Calculated properties

At the r²SCAN+rVV10 level, non-crystalline Al–Y–Si–O (19.6 at.% Al, 10.7 at.% Y, 8.1 at.% Si and 61.6 at.% O) (remark: a learned potential made the glass) shows a density ρ of 3.63 g cm⁻³. At the HSE06+D3 level, tetrabromosilane (I-43m) (pressure: 1 GPa) shows an atomic volume of 36.0 Å³ per atom. Measurements on SiBr4 (P21/c) at ambient pressure find a volume of 33.91 Å³/atom (147 K, diffraction). At the DFT-r2SCAN level, a neutral Mo-on-Hf antisite in HfZrMoIr (F-43m) (32-atom cell) shows an average outward displacement of the defect's nearest neighbors of -0.058 angstrom and a largest displacement of a host atom of 0.122 angstrom. At the r²SCAN+U+rVV10 level, FeSb2O3Br2 (P-1) shows a CBM effective mass of 0.78 m_0. At the r²SCAN+rVV10 with HSE06 band edges level, a V_Zn center in cubic zinc telluride (optimal growth conditions for forming the defect) (remark: further charges may be stable) shows a defect formation enthalpy with the Fermi energy at midgap of 0.22 eV. At the HSE06+D3 level, matlockite-type bismuthyl iodide shows a magnetic moment per atom of 0.00 μB per atom. At the r²SCAN+D4 level, tellurium(IV) oxide(213) (I-42d) shows a surface energy γ of 0.46 J/m^2. According to PET-OMat-S (machine-learned potential), ScTaN2O (Pmc21) has an incompressibility of 134 GPa. At the r²SCAN+rVV10 level, C20H20MnN6O10 (P-1) shows a ΔE to next VB (same spin) of 0.52 eV and an absolute energy difference between the majority- and minority-spin VBMs of 1.40 eV. At the r²SCAN with HSE06 band edges level, CrPt on amorphous SiO2 (remark: a learned potential made the glass; doubtful) shows a barrier height Φ_Bp of 4.76 eV. At the DFT (LDA) level, Ga2Zn2YCa (P-3m1) (under biaxial strain of +2% in the (0001) plane, other dimensions fixed) shows a near-Fermi-level density of states (DOS, window half-width ≈ 0.2 eV) of 0.415 states/eV per atom. At the DFT-HSE06 level, ThLi2K2S4 (C2/m) shows a computed E_g^dir of 3.49 eV, a computed band-gap energy (incl. SOC) of 3.50 eV and a computed minimum direct band gap with spin-orbit coupling of 3.50 eV. At the PBE0 level, a V_Sn center in rutile stannic oxide (remark: v_Sn can rearrange into a lower defect) shows a metastable charge-state transition level (2-/3-) referenced to the VBM of 2.60 eV. At the r²SCAN+rVV10 level, MoWS4 (Pmmn) shows an atomic volume of 18.3 Å³ per atom. According to DFT-r2SCAN, MnPd6Ga3 (P21/m) has an average QTAIM atomic volume of Mn of 11.9 Å3, an average QTAIM atomic volume of Pd of 16.6 Å3 and an average QTAIM atomic volume of Ga of 11.8 Å3. At the r²SCAN+U level, HfMn2CaO6 (R3) shows an elastic stiffness C15 of 8.3 GPa.